First-principles data

* Zr₂TiNi₃PdAs₄ (Pm): HSE06 + SOC undoped σ/τ along the least conducting axis at 300 K 10 ×10¹⁸ per Ω m s, undoped σ/τ along the least conducting axis at 600 K 12 ×10¹⁸ per Ω m s, undoped σ/τ along the least conducting axis at 900 K 14 ×10¹⁸ per Ω m s
* Al5P3Se3 (Pmm2): PBEsol (remark: doubtful) ε(0) 10
* TiNb₃Fe₄Al₁₆ (P4/mmm), double counting: fixed, bands: pbesol, kelvin: 600: PBEsol+DMFT at 600 K with a fixed double counting, paramagnetic Eg (DMFT, paramagnetic) 0.0 eV, correlation-induced mass enhancement calculated with DMFT 3.91, DMFT Sommerfeld coefficient Cel/T per formula unit 215.1 mJ/(mol K²), maximum single-axis long-lived local moment of the paramagnetic phase from DMFT 1.52 μ_B, largest DMFT instantaneous local moment m_inst along the spin quantisation axis 2.12 μ_B
* Hf₄AgZn (P4/mmm): r2SCAN hafnium 5d density of states at the Fermi energy per eV per hafnium atom 0.55, silver 4d density of states at the Fermi energy per eV per silver atom 0.044, zinc 3d density of states at the Fermi energy per eV per zinc atom 0.013
* V₃Ru₂Fe₂ (0001) (R3̄m), 11.8 Å film: r²SCAN+rVV10 (remark: doubtful) computed bandgap energy 0.0 eV
* Ta₂MoO₆ (P4₂/mnm): r²SCAN+U average net Bader charge per Ta atom 2.96 e, average net Bader charge per Mo atom 1.69 e, average net Bader charge per O atom -1.27 e
* Nb₄B₂SnSe (P6̄m2): LDA E_f -0.7 eV/atom
* MgV₂O₆ (C2/c): r2SCAN maximum phonon frequency 1054 cm-1, highest LO phonon frequency at Γ 1053 cm-1, average phonon frequency 415 cm-1, Debye characteristic temperature from the first moment of the phonon spectrum 797 K, largest gap in the phonon spectrum 60 cm-1, vibrational energy at 0 K 77.2 meV/atom
* Ni₂PdSe₆ (C2/m): r²SCAN+rVV10 real part of the dielectric function at 633 nm -7.8, imaginary permittivity ε″ at 633 nm 25
* Ca₂BiH (P4/nmm): r2SCAN specific heat cv at 298 K 0.277 kJ/(kg K)
* LaY₃Pd₄O₁₀ (Pm), +1.2% biaxial strain in the (001) plane: r2SCAN lowest q = 0 optical phonon frequency ν_opt (minus sign if imaginary) 94.24 cm-1, mean high-frequency relative permittivity 6.594, static refractive index n(0) averaged over directions 2.568
* L10 PdAg, along: 0 0 1: r2SCAN ideal strength under tension parallel to c 20.47 GPa, critical tensile strain εc at peak stress 36 %
* K₆PbF₈ (R3̄): r2SCAN conduction-band density-of-states effective mass 2.5 m₀, conduction-band effective DOS at 300 K 1e+20 cm^-3, energy separation to the next conduction band 0.51 eV, hole effective mass 34 m₀, hole density-of-states effective mass 27 m₀, effective density of states at the valence band edge at 300 K 3.5e+21 cm^-3
* HgCd₂Te₃ (Cmc2₁), CB electrons: r²SCAN + SOC (remark: The undoped crystal's own electrons and holes change the coefficient by 10 μV/K or more up to 10¹⁸ per cm³ at 900 K, and the second set's often at heavier doping and lower temperature too. Those values hang on the gap, and on giving electrons and holes the same relaxation time. r2SCAN usually makes a gap too narrow. HSE06 gives these bands a gap of 0.76 eV) absolute Seebeck coefficient S(T = 600 K) at doping level N = 1e+18 cm⁻³ -229 μV K⁻¹, absolute Seebeck coefficient S(T = 600 K) at doping level N = 1e+19 cm⁻³ -91 μV K⁻¹
* ZrTeSe₄ (C2/m), +3% biaxial strain in the (100) plane: LDA cell volume per atom 26 Å3/atom
* Ba₂RhNbO₆ (P6₃/mmc): r²SCAN shifted to the HSE06 gap long-wavelength limit of the optical refractive index n∞ 2.35, electronic contribution to the dielectric constant 5.53, index of refraction at 589 nm 2.48, birefringence Δn at long wavelengths 0.062, birefringence (λ = 589 nm) 0.089, V-number 13
* WSbO₄ (Pnc2), on the lattice of WBiO4: HSE06 computed bandgap energy 0.0 eV
* Zr2Bi (I4/mmm): HSE06 (remark: without LO-TO splitting) highest Γ-point phonon frequency 264 cm-1
* Ga₂AlNAs₂ (P3̄m1): OFR2 cell volume per atom 15 Å3/atom
* defect chalcopyrite ZnGa₂Se₄: r2SCAN maximum phonon frequency 273 cm-1, highest LO phonon frequency at Γ 273 cm-1, average phonon frequency 160 cm-1, Debye characteristic temperature from the first moment of the phonon spectrum 306 K, largest gap in the phonon spectrum 0 cm-1, vibrational energy at 0 K 29.7 meV/atom
* Pb2SeTe (P4/nmm), +0.8% biaxial strain in the (001) plane: r2SCAN computed bandgap energy 0.8 eV [expt.: unstrained PbSe0.5Te0.5 (alloy, Fm-3m): band gap 0.3 eV (300 K, optical gap)]
* BaTi₂Nb₂O₆ (I4/mmm): HSE06 theoretical density 6.22 g/cm^3, signed distance to the hull of all other phases (positive above) 28 meV/atom
* HfO2 (Pca21), Zr on Hf's site next to interstitial O: HSE06 (remark: the host may rearrange around Zr_Hf–O_i(+2)) charge-state transition level (2+/0) referenced to the VBM 0.89 eV, charge-state transition level (2+/0) under the CBM 5.20 eV
* Ba₂AuIn₇ (P4̄m2): r2SCAN average net Bader charge per Ba atom 1.28 e, average net Bader charge per Au atom -0.99 e, average net Bader charge per In atom -0.22 e